Simulation summary

r2SCAN meta-GGA gives LaScMgZn (space group P4mm, #99) a formation energy of -0.21 eV per atom.
MACE-MPA-0 (machine-learned potential) predicts that TiNbWN3 (space group P-6) has a formation energy of -0.92 eV per atom.
r²SCAN+SOC predicts that Al4NAs2Bi (space group I-4) has a formation energy of -0.45 eV per atom.
r2SCAN meta-GGA gives Pb$_{2}$NbO$_{2}$(SeO$_{3}$)$_{2}$Br (space group P2$_{1}$, #4) a formation energy of -1.54 eV per atom.
r2SCAN meta-GGA predicts that Sr$_{3}$Au$_{4}$ (space group Immm, #71) has a formation energy of -0.81 eV per atom.
r²SCAN+U predicts that Cu11Nb6O26 (space group P-1) has a formation energy of -1.80 eV per atom.
HSE06 hybrid DFT predicts that NaLiLuSbS4 (space group P2/m) has a formation energy of -1.32 eV per atom.
r2SCAN meta-GGA gives InGa$_{5}$P$_{2}$Sb$_{4}$ (space group P3m1, #156) a formation energy of -0.21 eV per atom.
r2SCAN meta-GGA predicts that Ti$_{3}$Nb$_{3}$B$_{4}$ (space group Amm2, #38) has a formation energy of -0.69 eV per atom.
HSE06+D3 gives BaAg$_{2}$Te$_{2}$ (space group Pnma, #62) a formation energy of -0.94 eV per atom.
PBE+D3 gives TbB$_{4}$ (space group P4/mbm, #127) a formation energy of -0.64 eV per atom.
r²SCAN+rVV10 gives POCl$_{2}$F (space group P2$_{1}$/c, #14) a formation energy of -1.73 eV per atom.
GGA-PBEsol gives ScRuSn$_{5}$ (space group P4/mmm, #123) a formation energy of -0.24 eV per atom.
r²SCAN+U predicts that CaNi$_{2}$(AsO$_{4}$)$_{2}$ (space group R-3, #148) has a formation energy of -1.75 eV per atom.
r²SCANh predicts that Cu$_{2}$ZnSiTe$_{3}$S (space group Cm, #8) has a formation energy of -0.36 eV per atom.
r²SCAN+U predicts that CuMnFeO$_{4}$ (space group P4$_{1}$22, #91) has a formation energy of -1.53 eV per atom.
r2SCAN meta-GGA predicts that ZrPt$_{2}$Se$_{4}$Te$_{2}$ (space group P-3m1, #164) (remark: doubtful: it includes the strain energy of another functional's geometry) has a formation energy of -0.81 eV per atom.
revTPSS gives D8m Mo$_{5}$Si$_{3}$ a formation energy of -0.49 eV per atom. In the lab, it shows a formation enthalpy of -314.4 kJ/mol, or -0.4073 eV/atom (298 K, combustion calorimetry).
r2SCAN meta-GGA gives LiCrAl$_{6}$ (space group P4/mmm, #123) a formation energy of -0.14 eV per atom.
SG4 predicts that InAlPAs (space group R3m, #160) has a formation energy of -0.27 eV per atom.
r2SCAN meta-GGA gives Cs$_{2}$KHfOF$_{5}$ (space group I4mm, #107) a formation energy of -3.40 eV per atom.
r²SCAN+rVV10 gives As$_{2}$SbTe$_{3}$ (space group P-3m1, #164) a formation energy of 0.01 eV per atom.
r2SCAN meta-GGA gives ScPtAs (space group P-62m) a formation energy of -1.18 eV per atom.
r²SCAN+rVV10 gives smirnite (Bi$_{2}$O$_{2}$(TeO$_{3}$)) a formation energy of -1.33 eV per atom.
PET-OMAD-S (machine-learned potential) gives Ti$_{5}$Zr (space group P-62m, #189) a formation energy of 0.02 eV per atom.
r2SCAN meta-GGA gives Ba$_{5}$IrAu$_{2}$ (space group C2/c, #15) a formation energy of -0.49 eV per atom.
r²SCAN+SOC predicts that Rb$_{2}$LiIrI$_{6}$ (space group P-3m1, #164) has a formation energy of -1.15 eV per atom.
RPA@r²SCAN predicts that CaNi$_{2}$AlGa (space group I-4m2, #119) has a formation energy of -0.37 eV per atom.
WC gives BaB$_{2}$HfO$_{6}$ (space group R-3, #148) (remark: doubtful: it includes the strain energy of another functional's geometry) a formation energy of -3.01 eV per atom.
r2SCAN meta-GGA predicts that SrPd$_{2}$As$_{3}$P (space group Imm2, #44) has a formation energy of -0.54 eV per atom.
revTPSS gives HfRuGe (space group P-6m2, #187) a formation energy of -0.64 eV per atom.
r²SCAN+rVV10 predicts that CsNaPbCl$_{6}$ (space group P312, #149) has a formation energy of -1.52 eV per atom.